Calculated properties

AlB2-type niobium diboride [P6/mmm], -1% uniaxial strain along [0001] by DFT-r2SCAN => room-temperature resistivity 9 μΩ cm [observed: unstrained NbB2 (C32, hexagonal, P6/mmm): resistivity = 12 μΩ cm]
Na2Pb2O3 [R32] by DFT-r2SCAN (remark: without LO-TO splitting) => highest phonon wavenumber at q = 0 (without LO–TO splitting) 577 1/cm
BiTeF [R-3m] by r²SCAN+rVV10 => net magnetization 0.0 μB per atom
fluorite-type lanthanum dihydride, +2% biaxial strain in the (001) plane by DFT-PBEsol => room-temperature resistivity 17 μΩ cm [observed: unstrained LaH2 (Fm-3m): resistivity = 30 μΩ cm (295 K)]
Cu3Ge4As7 [C2] by a learned potential, at 300 K with vibrations, on a structure that the potential relaxed and DFT didn't => finite-temperature volume V at room temperature (MLIP, vibrations included) 21.45 Å³ per atom
rock-salt calcium telluride [Fm-3m] by DFT-PBEsol => volume per atom 31 Å³ per atom [observed: volume = 31.93 Å³/atom (diffraction)]
PtGe [P63/mmc] by DFT-PBEsol => mass per unit volume 13.12 g/cm^3, avg. NN distance r_NN 2.581 Å, a 3.820 Å, length of lattice vector c 5.360 Å, average nearest-neighbor distance at the 6-coordinate Ge site 2.581 Å
Li2NiF4 [Imma] by harmonic phonons (r²SCAN+U, with PBE+U's Born charges) => lowest q = 0 optical phonon wavenumber at the r2SCAN+U level (negative for an unstable mode) 133 1/cm, r2SCAN+U wavenumber of the highest optical mode at Γ excluding the non-analytical term 499 1/cm, wavenumber of the softest cell-doubling mode from r²SCAN+U (negative when imaginary) 70 1/cm, imaginary soft-mode frequency from r2SCAN with a Hubbard U correction (most negative value, 0 if none) 0 1/cm, highest r2SCAN+U phonon frequency 608 1/cm, mean phonon wavenumber at the r²SCAN+U level 313 1/cm
LiCu2Al [Fm-3m] by r²SCAN+rVV10 => mass per unit volume 5.45 g/cm^3, energy relative to the most stable decomposition products -11 meV atom⁻¹, atomization energy per atom 3.60 eV/atom, density of states at the Fermi level 0.26 per eV per atom
cubic boron phosphide, +0.75% uniaxial strain along [111] by GFN1-xTB (tight binding) => energy difference ΔE with respect to the unstrained lattice 0.749 meV atom⁻¹, tension-positive uniaxial stress 2.662 GPa
RbMn2SbTe [I4mm] by r²SCAN+rVV10 => mass per unit volume 4.98 g/cm^3, energy relative to the most stable decomposition products -12 meV atom⁻¹, atomization energy per atom 3.26 eV/atom
RhO(OH) [Pmn21] by optB86b-vdW => ΔH_f -1.0 eV/atom
NaCaSb [F-43m] by r²SCAN+rVV10 => volume per atom 33 Å³ per atom
ordered Ba0.5Sr0.5Fe2O4 [P21] by DFT-r2SCAN => net magnetization 0.0 μB per atom
anti-litharge copper(I) iodide, ultrathin sheet, 5 layers by PBE+D3(BJ) => cleavage energy E_cl 0.4 J/m^2
IrAsS [Pca21] by r²SCAN+rVV10 => ΔH_f -0.7 eV/atom
wurtzite ZnO [P63mc], at 2.5 GPa by DFT-PBEsol (remark: without LO-TO splitting) => highest phonon wavenumber at q = 0 (without LO–TO splitting) 544 1/cm [observed: ZnO (P63mc): highest zone-centre phonon = 552 cm⁻¹ (the silent B1 mode, at 10 K, by inelastic neutron scattering, on a single crystal)]
Mn2TiGe [Fm-3m] by DFT-r2SCAN => mass per unit volume 6.83 g/cm^3, atomization energy per atom 4.03 eV/atom, density of states at the Fermi level 0.56 per eV per atom
HfBCl [Cmcm] by r²SCAN+rVV10 => net magnetization 0.0 μB per atom
Ba2AsI [R-3m] by diffusion Monte Carlo on cohesion (with LDA's fixed nodes, against r²SCAN+rVV10) => diffusion Monte Carlo correction to the cohesive energy -0.20 eV/atom
LiScZrO4 [Pmc21], compare: mixture by RPBE against the same mixture => RPBE energy relative to the mixture of competing phases 6 meV atom⁻¹
Ir3Te8 [R-3] by r²SCAN+rVV10 => mass per unit volume 9.86 g/cm^3, energy relative to the most stable decomposition products 1 meV atom⁻¹, atomization energy per atom 4.19 eV/atom, density of states at the Fermi level 0.31 per eV per atom
3R-MoS2 [R3m], sheet, 1 layer by PBE+D3(BJ) => electron effective mass m* 0.47 m₀
Tl2MnVBr6 [P21/c] by r²SCAN+U+rVV10 => minimum energy spacing between the highest and second-highest valence bands near the band edge 0.00 eV, lowest hole effective mass in any crystal direction 4.90 m₀, hole effective mass in the heaviest direction 7.75 m₀, vertical energy spacing from the valence band edge to the next band below 0.00 eV
mercury(II) tellurite [Pnma] by an independent-particle absorption spectrum (r²SCAN, shifted to HSE06's gap) => Δn(589 nm) 0.051, real part of the complex refractive index at 589 nm 2.23, calculated absorption onset relative to the band gap 0.05 eV
Br|Si3|CH3 at −2.5% strain with 9×10¹² electrons per cm² by LDA (rigid bands) => electric-field-induced band gap shift 21 meV, gate voltage 0.624 V, capacitive equivalent oxide thickness (CET) 1.48 nm
CdHgS2 [Pca21] by r²SCAN+D3(BJ) => calculated minimum direct band gap 0.676 eV
K4ZnAs2 [R-3m] by r²SCAN+rVV10 => volume per atom 36 Å³ per atom [observed: volume = 36.67 Å³/atom (293 K, diffraction)]
TiCuAl2 [P4/mmm] by DFT-r2SCAN => electronic DOS in a window of about ±0.2 eV centered on the Fermi energy 0.434 states/eV per atom, average Fermi velocity 4.869 10⁵ m/s, G_H 84.08 GPa, Young's modulus E in the Hill approximation 206.7 GPa, elastic stiffness c11 217.7 GPa, elastic stiffness c12 80.94 GPa
CsSrBi [P4/nmm] by DFT-HSE06 => calculated smallest direct band-gap energy E_g,dir 1.46 eV
BaBeBP2 [Pmc21] by DFT-r2SCAN => width of the transparency window above the lowest plasmon 0.23 eV, hyperbolic bandwidth 0.00 eV, chroma √(a*² + b*²) 10, L* value 50, redness (a*) -2, CIELAB b* -10
MoWS4 [P-6m2], Re substituting for Mo, under -1% of biaxial strain in the (0001) plane, 1 in 4 by DFT-HSE06 => calculated widest band gap in the vicinity of the Fermi level 0.667 eV, calculated HOMO-LUMO energy gap ΔE_HL 0.000 eV, cell spin magnetic moment 1 μB, maximum local spin moment 0.361 μB [observed: undoped MoWS4 (alloy, P63/mmc): band gap = 1.4 eV (photoluminescence at ambient conditions)]